Simulation summary

We ran r²SCAN on BaAlO(BO3) (space group C2/c) (NM calculation) and found that its mass density is 3.74 g/cm³ and its cohesive energy is 6.42 eV atom⁻¹.

We ran r²SCAN on Sc2NbCo5B2 (space group P4/mbm) and found that its mass density is 7.07 g/cm³.

When the MgF2 (100) (P4_2/mnm)/Cu3NbS4 (110) (P-43m) heterojunction is calculated with r2SCAN+rVV10 with HSE06 band edges, the valence-band edge of MgF2 above that of Cu3NbS4 is -5.38 eV and the conduction-band edge of MgF2 above that of Cu3NbS4 is 1.67 eV.

When CeGdZn2As2O2 (space group P4mm) is calculated with r²SCAN, the electron band mass is 0.45 m_e.

When PdAl4Si (space group R-3m) is calculated with r²SCAN, the mass density is 3.84 g/cm³, the decomposition energy ΔEd (compound minus competing phases) is 28 meV/atom, the cohesive energy is 4.16 eV atom⁻¹ and the D(EF) is 0.30 per eV per atom.

We ran r2SCAN+rVV10 on Cs2KYCl6 (space group P2_1/c) and found that its splitting of the top two valence bands is 0.00 eV.

We ran r2SCAN+rVV10 on Cs2Lu7CCl18 (space group R-3) and found that its mass density is 4.89 g/cm³.

When a-Ni61Al25Nb9Ta5 is calculated with r²SCAN (remark: a learned potential made the glass; some cells are partly ordered), the harmonic phonon specific heat at 100 K is 0.217 J/(g K), the harmonic phonon specific heat at 150 K is 0.296 J/(g K), the harmonic phonon specific heat at 200 K is 0.339 J/(g K), the harmonic phonon specific heat at 250 K is 0.363 J/(g K), the harmonic phonon specific heat at room temperature is 0.378 J/(g K) and the harmonic phonon specific heat at 400 K is 0.394 J/(g K).

We ran PBEsol on Mn2RhSe4 (space group C2/m) (spins 120° spiral) and found that its magnetic moment is 0.00 μB/atom.

When GdBi3O4Br4 (space group P4mm) is calculated with r2SCAN+rVV10, the formation energy relative to the convex hull is 3 meV/atom, the cohesive energy is 4.21 eV atom⁻¹, the mass density is 7.81 g/cm³ and the formation enthalpy with spin-orbit coupling is -1.652 eV atom⁻¹.

When Ta2VO6 (space group C2/m) is calculated with r2SCAN+U and HSE06, the high-frequency dielectric constant is 4.14, the ionic permittivity is 9.12, the index of refraction (n) is 2.03, the linear birefringence is 0.146, the normal-incidence reflectivity from ε∞ is 0.116 and the electronic part of the polarisability (αel) is 13.8 Å³ per formula unit.

We ran r²SCAN on Na2PbRh2O6 (space group C2/m) and found that its DOS effective mass md* of the conduction band is 0.72 m_e, its effective density of states in the conduction band at room temperature is 1.5e+19 per cm³, its energy difference between the first and second conduction bands is 1.12 eV, its hole mass is 4.2 m_e, its valence-band density-of-states effective mass is 5.9 m_e and its Nv at room temperature is 3.6e+20 per cm³.

When In0.8125Al0.1875As/InAs, pseudomorphic on InAs(001) is calculated with HSE06+SOC, the conduction-band edge of InAs above that of In0.8125Al0.1875As is -0.240 eV, the valence-band edge of In0.8125Al0.1875As above that of InAs is -0.049 eV, the theoretical bandgap of In0.8125Al0.1875As is 0.589 eV and the theoretical bandgap of InAs is 0.300 eV.

We ran r²SCAN on TaV3C2 (space group Imma) and found that its ħω_p is 3.83 eV, its RMS Fermi velocity is 3.22 ×10⁵ m/s, its resistivity–mean free path product (ρλ) is 11.3 ×10⁻¹⁶ Ω m², its lowest free-carrier plasma energy is 3.61 eV, its maximum plasma energy ħω_p is 3.99 eV and its figure of merit ρλ along the optimal transport axis is 10.6 ×10⁻¹⁶ Ω m².

When F-43m BN(110) on Fm-3m Rh(110) is calculated with r2SCAN+rVV10 (remark: an idealized interface; this method failed its lab check), the inverse interfacial capacitance density at fixed ionic positions is -1.9 m²/F and the clamped-ion EOT penalty is -0.7 Å.

We ran r2SCAN+SOC on K2BaCeO4 (space group P2/m) and found that its r2SCAN band gap with spin-orbit coupling is 2.28 eV.

In the lab, SiS2 (I-42d) shows a volume of 21.34 Å³/atom (diffraction). In the lab, SiS2 (Ibam) shows a formation enthalpy of -250.6 kJ/mol (298 K). When silicon disulfide (space group P-1) is calculated with the learned potential PET-MAD, at its own relaxed structure and not DFT's, the volume after relaxation with a machine learning potential is 26.69 A^3/atom, the MLIP formation energy (MLIP-relaxed structures) is -0.731 eV atom⁻¹ and the energy relative to competing phases from a machine-learning potential at its own optimized geometries is 28 meV/atom.

We ran r2SCAN+U on SrHgNiF6 (space group P-31c) and found that its size of the spin moment per nickel atom with spin-orbit interaction included is 1.75 μB and its net spin magnetic moment including spin–orbit interaction is 2.00 μB per formula unit.

We ran r²SCAN on Co2Ga3 (space group P-3m1) and found that its rigidity modulus is 76 GPa and its E-modulus is 193 GPa.

When BaZrTeO6 (space group P-31c) is calculated with r²SCAN, the specific heat capacity at constant volume cV (T = 298 K) is 0.377 J/(g K).

We ran r²SCAN on Ba2LaNpO6 (space group P2_1/c) and found that its effective mass of electrons along the crystallographic b axis is 18 m_e and its conduction-band effective mass 18° off the bc-plane normal is 36 m_e.

When a S_i center in Cd3BeS4 (space group P-43m) is calculated with HSE06, the (+/2+) charge transition level above the VBM is 0.47 eV, the (+/2+) charge transition level below the CBM is 2.29 eV, the (0/+) charge transition level above the VBM is 0.61 eV, the (0/+) charge transition level below the CBM is 2.15 eV, the (2-/0) charge transition level above the VBM is 2.17 eV and the (2-/0) charge transition level below the CBM is 0.59 eV.

We ran r²SCAN on Ca3C3Se (space group P-6m2) and found that its formation energy relative to the convex hull is 95 meV/atom, its cohesive energy is 5.29 eV atom⁻¹ and its mass density is 2.94 g/cm³.

We ran r2SCAN+U on Ba2FeO3F (space group P4/nmm) (at T = 600 K) and found that its force from third-order IFCs as % of that from second-order IFCs at classical thermal displacements is 25, its four-phonon percentage of the total scattering rate of heat-carrying phonons is 12 and its wave-like tunneling share of κL in percent is 18.